Computed values

Experiment gives unstrained Ta2Se (P4/nmm) a volume of 18.67 Å³/atom (diffraction). According to rVV10, tetragonal Ta₂Se (P4/nmm) (-2% isotropic strain within the (001) plane) has an atomic volume of 19.4 A^3/atom. Experimentally, IrGe (Pnma) has a volume of 15.37 Å³/atom (diffraction). At the r²SCAN level, IrGe (Pnma) shows an atomic volume of 15.6 A^3/atom. According to r²SCAN, Sc4NiAu2Zn (R-3m) has an atomic volume of 18.3 A^3/atom. At the r²SCAN level, monoclinic Ag₂BeGeO₄ (Pc) shows an atomic volume of 11.9 A^3/atom. When AgSbS2 (C2/c) is measured, the volume is 23.17 Å³/atom (diffraction). At the r2SCAN+rVV10 level, orthorhombic silver antimony sulfide (Pnma) shows an atomic volume of 23.2 A^3/atom. At the r²SCAN level, tetragonal Nb₂W₃TiC₆ (P4mm) shows an atomic volume of 10.6 A^3/atom. According to r2SCAN+U, trigonal RbFe(SO₄)₂ (P-3) has an atomic volume of 14.3 A^3/atom. According to HSE, cubic Ca₂NiSbO₆ (Fm-3m) has an atomic volume of 11.4 A^3/atom.